Calculated properties

InVF6 (#163) | r2SCAN+U | calculated smallest valence-to-conduction band separation at the same k-point 1.87 eV
Al3O3N (#166), temp. 300 K | r2SCAN | 50% quantile of the κ_L-weighted phonon frequency distribution for a 100 nm grain size 193 cm-1 | 90% quantile of the κ_L-weighted phonon frequency distribution for a 100 nm grain size 425 cm-1
Sc3CSeF (#11) | r2SCAN | ε″ (interband, 3 eV) 6.3 | ε″ (interband, 5 eV) 7.7
Ta5W4Ni (#123) | HISS | DOS near E_F (about ±0.2 eV) 0.593 states/eV per atom
Sc3VO7 (#20) | r2SCAN | enthalpy of formation -3.40 eV atom⁻¹
zeta-MnZn13 | r2SCAN | nearest-neighbour spacing d(Zn–Zn) 2.55 angstrom | d_NN(Mn–Zn) 2.75 angstrom
PdAu2In6 (#71) | r2SCAN | modulus of rigidity 26.2 GPa | Young's modulus of elasticity 70.6 GPa | ν 0.35 | crystal density 9.57 g/cc | bulk modulus 78.0 GPa | universal anisotropy index A^U 0.11
BaIr2Zn3 (#63) | r2SCAN | bulk modulus B 96 GPa
delafossite CuAlO2 (#166) | HSE06 | volume per atom 10.0 Å3/atom; vs experiment: volume = 10.04 Å³/atom (diffraction)
GaAl3N4 (#6) | Boltzmann equation in r2SCAN | off-diagonal share of the lattice thermal conductivity at 300 K from r2SCAN Boltzmann transport 0.06 % | κ_ph anisotropy ratio (max/min, 300 K, r2SCAN-BTE) 1.42 | lattice thermal conductivity along the least conductive direction at 300 K (BTE, r2SCAN) 123.00 W/m-K | mean relative phonon linewidth at 300 K (r2SCAN) 0.2 % | BTE-calculated mean phonon thermal conductivity κ_ph at 300 K using the r²SCAN functional 142.87 W/m-K
CrNiB (C2/m) | r2SCAN (remark: The state that began with all its spins parallel has lost its moments, and lies 127 meV per spin above this order in r2SCAN, which is far less than parallel spins do in the model. So its spins don't follow the model, and none of these values can be relied on) | antiferromagnetic ordering temperature 703 K | mean-field critical temperature 1020 K | Weiss temperature -1310 K | bandwidth of the spin-wave dispersion 325 meV | largest spin-wave velocity 94 km/s
AgFe2SbTe4 (#39), +1.2% equibiaxial strain in (001) | SevenNet-0 (machine-learned potential) | strain energy 0.299 meV per atom | ⟨σ_∥⟩ (tension positive) 0.144 GPa
Tl3CeBr6 (#14) | r2SCAN+U | net magnetization 0.10 μB per atom
SrZnO2 (#166) | r2SCAN | a-axis lattice constant 3.818 angstrom | c-axis lattice parameter 17.96 angstrom
Mo(110)/HfO2(001) (baddeleyite structure) interface | r2SCAN+rVV10 with HSE06 band edges | electron injection barrier 1.54 eV
C26H34Br2N2 (P-1) | r2SCAN+rVV10 | per-atom electron population of the occupied C(2p) states 2.9 | mean energy of the filled carbon 2p states measured from the valence band edge -4.74 eV | per-atom electron population of the occupied H(1s) states 0.7 | mean energy of the filled hydrogen 1s states measured from the valence band edge -5.14 eV | per-atom electron population of the occupied N(2p) states 3.8 | mean energy of the filled nitrogen 2p states measured from the valence band edge -3.83 eV
a-In28.7Ga4.8Sn3.6Zn2.8O60.2 | r2SCAN+rVV10 (remark: a learned potential made the glass) | Cahill–Pohl κ_min at 300 K 0.89 W/m-K | high-T Cahill-Watson-Pohl minimum thermal conductivity 0.98 W/m-K | longitudinal sound speed c_L 4.88 km/s | transverse elastic wave velocity 2.49 km/s
P in place of Si at the interface of ScSi(010) on Si(001), 1.69×10¹⁴ per cm² | HSE06 (remark: a lone dopant may differ; an idealized interface; the same calculation in r2SCAN failed its lab check) | impurity energy in bulk ScSi relative to bulk silicon -1.25 eV
Am6HfO12 (#148) | r2SCAN | Hf-site V_zz 28.2 ×10²¹ V/m² | quadrupole asymmetry parameter for hafnium 0.00 | abs(C_Q) for Hf 2296 MHz | highest zero-field quadrupole resonance frequency of the Hf nuclei 492 MHz
Zr3O4 (#119) | r2SCAN | net magnetization 0.00 μB per atom
TiAlMo5 (#42) | BEEF-vdW | DOS near E_F (about ±0.2 eV) 0.753 states/eV per atom
Ag3SbS3 (#14), hole carriers | r2SCAN + spin-orbit coupling | S at carrier concentration 1e+18 cm⁻³ and T = 900 K 760 uV/K | S at carrier concentration 1e+19 cm⁻³ and T = 900 K 562 uV/K | S at carrier concentration 1e+20 cm⁻³ and T = 900 K 364 uV/K | S at carrier concentration 1e+21 cm⁻³ and T = 900 K 169 uV/K
Ti2PdPtZn2In2 (#115) | LDA | DOS near E_F (about ±0.2 eV) 0.533 states/eV per atom
RuRh3Pt4 (#12) | r2SCAN | modulus of rigidity 120 GPa | Young's modulus of elasticity 316 GPa | ν 0.31 | crystal density 17.1 g/cc | bulk modulus 284 GPa | universal anisotropy index A^U 0.27